Computed values

At the HSE level, Ru2NiSn (P4/mmm) (remark: doubtful: it includes the strain energy of another functional's geometry) shows a formation energy of 0.06 eV per atom. According to r2SCAN+rVV10, C8H8CuN14O4 (P21/c) has an energy above hull of 261 meV/atom, a cohesive energy of 4.80 eV/atom and a density of 2.00 g/cm³. At the optB88-vdW level, Cd₂AsI (I4̄2d, #122) (at p = 1 GPa) shows a lowest optical phonon at the zone centre (negative if imaginary) of 15.49 cm⁻¹. According to r²SCAN, NiAuGa₄ (P4/mmm, #123) has a bulk modulus of 108 GPa. According to r2SCAN+rVV10 shifted to the HSE06 gap, KPbBiBr6 (P-31c) has an onset of direct absorption at 1 per μm of 4.01 eV, a calculated onset above band gap of 0.23 eV, an onset of direct absorption at 10 per μm of 4.37 eV, a direct absorption at 589 nm of 0.00 per μm and an efficiency of an ideal solar cell 0.5 μm thick by direct absorption of 0.0 %. At the r2SCAN shifted to the HSE06 gap level, KAgF₄ (I4/mcm, #140) shows a refractive index at long wavelengths of 1.61, an electronic permittivity of 2.60, a refractive index at 589 nm of 1.65, a birefringence at long wavelengths of 0.128, a birefringence at 589 nm of 0.143 and a Abbe number of 25. At the r2SCAN+rVV10 level, Cd₄ZnTe₅(112̄3) (R3m, #160) shows a surface energy of 0.44 J/m². According to r2SCAN+rVV10 with HSE06 band edges, orthorhombic Ag₂GeS₃(010) with a trigonal Sb₂Te(0001) overlayer (remark: this method failed a lab check: a barrier's change between two metals on one substrate) has an electron barrier of 0.83 eV and a hole barrier of 0.80 eV. According to r²SCAN, Rb(H₂SeO₃)(HSeO₃) (P2₁2₁2₁, #19) has an elastic constant (C11) of 33.5 GPa, an elastic constant (C12) of 13.1 GPa, an elastic constant (C13) of 13.6 GPa, an elastic constant (C22) of 24.1 GPa, an elastic constant (C23) of 12.5 GPa and an elastic constant (C33) of 35.6 GPa. At the r²SCAN level, orthorhombic Sr₂ScGaO₅ (absolute temperature 300 K) shows a frequency below which heat is carried in 100 nm grains (50%) of 69 cm-1 and a frequency below which heat is carried in 100 nm grains (90%) of 368 cm-1. At the r2SCAN with HSE06 band edges level, a substitutional N impurity at the O site (N_O) in Na₂PdP₂O₇ (C2/c, #15) (4e site at (0, 0.53, 0.25), most favorable growth conditions for the defect) (remark: further charges may be stable) shows a formation energy with Fermi level at valence band top (charge 0) of 3.92 eV and a formation energy with Fermi level at valence band top (charge -1) of 5.76 eV. According to r2SCAN with spin–orbit coupling, free holes in CuPSe₄ (C2/c, #15) (remark: The undoped crystal's own electrons and holes change the coefficient by 10 μV/K or more up to 10¹⁸ per cm³ at 600 K and up to 10²⁰ at 900 K, and the second set's often at heavier doping and lower temperature too. Those values, of which some even have their sign reversed, hang on the gap, and on giving electrons and holes the same relaxation time. r2SCAN usually makes a gap too narrow. HSE06 gives these bands a gap of 1.24 eV) has a highest power factor over relaxation time (300 K) of 14 ×10¹⁰ W/(m K² s), a highest power factor over relaxation time (600 K) of 21 ×10¹⁰ W/(m K² s) and a highest power factor over relaxation time (900 K) of 25 ×10¹⁰ W/(m K² s). At the r²SCAN level, LaRhCuSn₂ (P4/nmm, #129) shows a colour CIELAB (L*) of 79, a colour CIELAB (a*) of -1, a colour CIELAB (b*) of 5 and a colour CIELAB (C*) of 5. According to r²SCAN, NbAuAl (P6̄m2, #187) has a nearest neighbours (Au–Al) of 2.53 Å and a nearest neighbours (Nb–Au) of 2.95 Å. At the SCAN level, WSiGe (P3₂12, #153) shows an energy of mixing from WSi2 and WGe2 in the P6222 structure of 31.56 meV/atom. At the r²SCAN level, Nb₄Mo₃Pt (Pmmm, #47) shows a longest distance from Pt to its first shell of neighbours of 3.260 Å. According to r²SCAN, VCoP₂ (Pmc2₁, #26) has a largest spin moment within a sphere of 0.43 μB, a mean spin splitting in the top 1 eV of filled states of 0.037 eV, a mean spin splitting in the bottom 1 eV of empty states of 0.062 eV, a largest spin polarisation of a current of 23 % and a best other order less best altermagnet of -18 meV per magnetic atom. At the r²SCAN level, BaMgZn₄Al₂ (R3̄m, #166) shows a states at the Fermi level per eV per atom of its element (Ba 5d) of 0.74, a states at the Fermi level per eV per atom of its element (Zn 3d) of 0.009 and a states at the Fermi level per eV per atom of its element (Al 3p) of 0.34. At the HSE level, K₂SrCd₂Te₄ (C2/m, #12) (-1.6% isotropic strain within the (010) plane) shows a calculated smallest direct gap of 2.019 eV, an energy relative to the unstrained cell of 2.522 meV/atom and a mean in-plane stress, positive in tension of -0.609 GPa. According to r²SCAN, K₃Y₂ScO₆ (C2/m, #12) has a formation energy of -3.00 eV per atom. At the SevenNet-l3i5 (machine-learned potential) level, CrPd₃Rh₅ (Imm2, #44) shows a formation energy of -0.01 eV per atom. At the r2SCAN with HSE06 band edges level, a substitutional Ba impurity at the K site (Ba_K) in wadeite (K₂ZrSi₃O₉) (under the most favorable growth conditions for the defect) (remark: further charges may be stable) shows a formation energy with Fermi level in mid gap of -0.97 eV. In experiments on MoCo3 (P63/mmc), the volume is 11.69 Å³/atom (diffraction). According to r²SCAN, MoCo₃ (R3̄m, #166) has a volume of 11.3 Å³ per atom. According to HSE, BaSr₂GaO₄F(112) (I4/mcm, #140) (outermost layer half a layer of Ba₂Sr₂O₂, subsurface 2 O, from the bulk band edges) has a surface electron affinity of -1.79 eV. At the r²SCAN level, YCo₂B₂ (I4/mmm, #139) shows a highest mode slope of 3.6 cm-1/GPa, a highest mode Gruneisen parameter of 0.89, a least Gruneisen parameter of modes from 50 cm-1 of -0.17 and a bulk modulus of 149 GPa. According to HSE, Nb on Zr's site in CuInZrSe3 (Cmcm) has a transition level above valence band (+1/0) of 0.10 eV and a transition level below conduction band (+1/0) of 0.69 eV. According to r2SCAN+rVV10, C4H16As2N2O8 (P21/c) has an energy above hull of 134 meV/atom, a cohesive energy of 4.03 eV/atom and a density of 2.29 g/cm³. According to r²SCAN, Y2RuO5 (P63/mmc) has a largest atomic moment of 1.83 μB, a magnetisation of 0.00 T and a lead of parallel spins over the best other order of -172 meV per magnetic atom. According to r2SCAN+rVV10, Ca₃PI₃ (I4₁32, #214) has a shear modulus of 19.4 GPa, a Young's modulus of 47.1 GPa, a Poisson ratio of 0.22, a density of 3.83 g/cm³, a hydrostatic bulk modulus of 27.6 GPa and a universal anisotropy index of 0.16. According to r²SCAN, Ca₃PtN (Pnma, #62) has a nearest neighbours (Ca–N) of 2.41 Å and a nearest neighbours (Ca–Pt) of 2.95 Å. According to r2SCAN+rVV10, In₂SnSbTe₄ (P2/m, #10) has an interband ε2 (0.5 eV) of 33, an interband ε2 (0.75 eV) of 29, an interband ε2 (1 eV) of 44, an interband ε2 (1.25 eV) of 57, an interband ε2 (1.5 eV) of 45 and an interband ε2 (2 eV) of 38. According to HSE, an interstitial Cu atom (Cuᵢ) in m-HfO₂ has a transition level above valence band (+3/+2) of 0.58 eV, a transition level below conduction band (+3/+2) of 5.10 eV, a transition level above valence band (+2/+1) of 2.40 eV, a transition level below conduction band (+2/+1) of 3.28 eV, a transition level above valence band (+1/-1) of 4.85 eV and a transition level below conduction band (+1/-1) of 0.84 eV.